Q: What does DFT (r2SCAN) give for trigonal Bi<sub>2</sub>Ca<sub>4</sub>O<sub>9</sub> [#165]?
A: The electronic permittivity is 4.05, the ionic permittivity is 7.01, the refractive index is 2.01, the birefringence is 0.032, the reflectance below the gap is 0.113 and the electronic polarisability is 26.1 Å³ per formula unit.

Q: What does DFT (r2SCAN) give for TiMnCo [Imma]?
A: The interband ε2 (0.5 eV) is 61, the interband ε2 (0.75 eV) is 55, the interband ε2 (1 eV) is 36, the interband ε2 (1.25 eV) is 30, the interband ε2 (1.5 eV) is 31 and the interband ε2 (2 eV) is 29.

Q: What does r²SCAN+rVV10 give for cubic FrNpSe<sub>3</sub> [#221]?
A: The site moments (Np) is 2.83 μB and the site moments (Se) is -0.28 μB.

Task: estimate the DFT (r2SCAN) result for a rhombohedral BaCN<sub>2</sub>(41-50) slab (N-terminated, with BaC (out of BaCN), half a plane of N, Ba, C, N (out of BaCN), BaC and N beneath, from the bulk band edges).
Answer: surface electron affinity 1.69 eV

Q: What does r²SCAN+rVV10 give for HgI<sub>2</sub>(001)/GaAs(110)?
A: The work of separation is 0.182 J/m², the shortest distance across is 3.62 Å and the interface dipole is -0.0587 eV.

Q: What does r²SCAN+rVV10 give for a random alloy of In0.233Y0.767Te [Fm-3m]?
A: The formation energy is -1.34 eV per atom.

Q: What does DFT (r2SCAN) give for monoclinic C<sub>3</sub>In<sub>5</sub> [#14]?
A: The net magnetic moment is 0.00 μB per atom.

Task: estimate the hybrid DFT (HSE06) result for NaMg2V3O10 [P-1].
Answer: calculated least direct gap 4.49 eV and calculated band gap with spin-orbit coupling 4.44 eV

Q: What does r²SCAN+rVV10 with HSE06 band edges give for Se on As's site in InAsSe3 [Cmc21] (in the growth that favours it most) (remark: further charges may be stable)?
A: The formation energy with Fermi level at valence band top (charge +1) is 0.35 eV, the formation energy with Fermi level at valence band top (charge 0) is 0.97 eV and the formation energy with Fermi level at valence band top (charge -1) is 1.60 eV.

Q: What does hybrid DFT (HSE06) give for hexagonal BiClTe [#186] (r2SCAN+rVV10 optimized structure)?
A: The calculated band gap is 1.80 eV.
When it is measured, the band gap is 0.7 eV (polar hexagonal layered, optical spectroscopy).

Task: estimate the r²SCAN + spin-orbit coupling result for electron transport in monoclinic BiTe<sub>2</sub> [#12] (remark: The undoped crystal's own electrons and holes change the coefficient by 10 μV/K or more up to 10¹⁸ per cm³ at 300 K, up to 10¹⁹ at 600 K and up to 10²⁰ at 900 K, and the second set's often at heavier doping and lower temperature too. Those values, of which some even have their sign reversed, hang on the gap, and on giving electrons and holes the same relaxation time. r2SCAN usually makes a gap too narrow. HSE06 gives these bands a gap of 0.15 eV).
Answer: highest power factor over relaxation time (300 K) 5.8 ×10¹⁰ W/(m K² s), highest power factor over relaxation time (600 K) 17 ×10¹⁰ W/(m K² s) and highest power factor over relaxation time (900 K) 24 ×10¹⁰ W/(m K² s)

Task: estimate the DFT (r2SCAN) result for TiNiAs2 [Pnma].
Answer: states at the Fermi level per eV per atom of its element (Ti 3d) 0.88, states at the Fermi level per eV per atom of its element (Ni 3d) 0.50, states at the Fermi level per eV per atom of its element (As 4s) 0.019 and states at the Fermi level per eV per atom of its element (As 4p) 0.23

Task: estimate the DFT (r2SCAN) result for body-centered cubic Sr.
Answer: bulk modulus 12 GPa
In experiments on Sr (Fm-3m), the bulk modulus is 11.8 GPa.

Q: What does DFT (LDA) give for orthorhombic Hf<sub>3</sub>Ir<sub>6</sub>Mg<sub>2</sub>Mn [#71]?
A: The calculated band gap is 0.00 eV.

Q: What does hybrid DFT (HSE06) give for cubic ordered Zn<sub>0.75</sub>Cd<sub>0.25</sub>Te [#215] (remark: doubtful: it includes the strain energy of another functional's geometry)?
A: The energy of mixing from CdTe and ZnTe in the F-43m structure is 9.066 meV/atom.

Q: What does r²SCAN+rVV10 give for Fe<sub>3</sub>Al<sub>2</sub>Si<sub>4</sub>(010)/Pd(111)?
A: The work of separation is 4.44 J/m² and the shortest distance across is 2.23 Å.